r²SCAN run on Ta₂MoMn [Pmma] finished: C44 = 79.9 GPa, C55 = 140 GPa, C66 = 92.4 GPa
r²SCAN+rVV10 run on BaThTe4 [C2/m] finished: C46 = -0.5 GPa
r²SCAN run on V₂Te₂O₉ [Fdd2] finished: C44 = 16.5 GPa, C55 = 33.1 GPa, C66 = 29.7 GPa
r²SCAN run on Cr₂Pd₉Te [P4/mmm] finished: C11 = 193 GPa, C12 = 143 GPa, C13 = 144 GPa, C33 = 187 GPa, C44 = 57.5 GPa, C66 = 67.3 GPa
r²SCAN run on SrIrGa4 [Pmma] finished: C11 = 123 GPa, C12 = 68.4 GPa, C13 = 38.2 GPa, C22 = 134 GPa, C23 = 47.1 GPa, C33 = 101 GPa
r²SCAN run on B2 NiAl [Pm-3m] finished: C11 = 234 GPa, C12 = 150 GPa, C44 = 134 GPa [measured: C11 = 211.5 GPa (B2), C12 = 143 GPa (B2, single crystal, 298 K), C44 = 116 GPa]
r²SCAN run on Ti₂Co₂Ni₂GaAl [P4̄m2] finished: C11 = 337 GPa, C12 = 62.5 GPa, C13 = 131 GPa, C33 = 269 GPa, C44 = 137 GPa, C66 = 68.9 GPa
r²SCAN run on Sr₂Ti₂As₂OF₂ [I4/mmm] finished: C11 = 171 GPa, C12 = 82.1 GPa, C13 = 42.9 GPa, C33 = 97.4 GPa, C44 = 46.2 GPa, C66 = 66.9 GPa
r²SCAN+rVV10 run on Al₃AsSe₃ [Cm] finished: C44 = 34.4 GPa, C55 = 24.6 GPa, C66 = 18.4 GPa, C15 = -1.1 GPa, C25 = 5.3 GPa, C35 = -12.5 GPa
r²SCAN+U run on rutile FeF2 [P42/mnm] finished: C11 = 124 GPa, C12 = 97.1 GPa, C13 = 91.0 GPa, C33 = 176 GPa, C44 = 34.4 GPa, C66 = 82.1 GPa [measured: C11 = 121.1 GPa (298 K), C12 = 92.75 GPa (298 K), C13 = 93 GPa (at 1.5 K), C33 = 184 GPa (1.5 K)]
r²SCAN run on Sr₃Ni₄As₄ [Immm] finished: C11 = 175 GPa, C12 = 37.2 GPa, C13 = 66.1 GPa, C22 = 123 GPa, C23 = 53.4 GPa, C33 = 116 GPa
r²SCAN run on γ-LiBO₂ finished: C11 = 343 GPa, C12 = 41.7 GPa, C13 = 135 GPa, C33 = 241 GPa, C44 = 174 GPa, C66 = 108 GPa